Simulation summary

We ran r²SCAN+rVV10 on NaLaSe₄ [P4/nbm, no. 125] and found that its volume per atom is 25.6 Å³ per atom.
When M'-TmTaO₄ is calculated with DFT-r2SCAN, the volume per atom is 11.8 Å³ per atom.
When WTa2Mo2C5 [R3m] is calculated with DFT-PBEsol, the volume per atom is 10.5 Å³ per atom.
We ran r²SCAN+rVV10 on Rb₂K₂HgBi₂ [R3̄m, no. 166] and found that its volume per atom is 47.4 Å³ per atom.
When cubic BaF₂ is calculated with optB86b-vdW, the volume per atom is 19.7 Å³ per atom. In the lab, BaF2 (Fm-3m) shows a volume of 19.86 Å³/atom (diffraction).
When Ca₂Ag₃La [P4/mmm, no. 123] is calculated with DFT-r2SCAN, the volume per atom is 26.0 Å³ per atom.
We ran DFT-HSE06 on MgCl₂ [Fm3̄m, no. 225] and found that its volume per atom is 21.0 Å³ per atom. In experiments on MgCl2 (P-3m1), the volume is 22.68 Å³/atom (diffraction).
When RhAl₃ [Pm3̄n, no. 223] is calculated with SOGGA11, the volume per atom is 14.9 Å³ per atom.
When NaTaWN₄ [P4/nmm, no. 129] is calculated with DFT-r2SCAN, the volume per atom is 13.1 Å³ per atom.
We ran DFT-r2SCAN on BaSr₃Pd₈ [R3m, no. 160] and found that its volume per atom is 20.5 Å³ per atom.
When CH₆BF₄N₃ [R3m, no. 160] (at p = 2 GPa) is calculated with r²SCAN+D3(BJ), the volume per atom is 8.0 Å³ per atom. Experiment gives CH6BF4N3 (R3m) at ambient pressure a volume of 9.73 Å³/atom (diffraction).
When Bi₃O₄F [R3̄m, no. 166] is calculated with DFT-r2SCAN, the volume per atom is 15.7 Å³ per atom.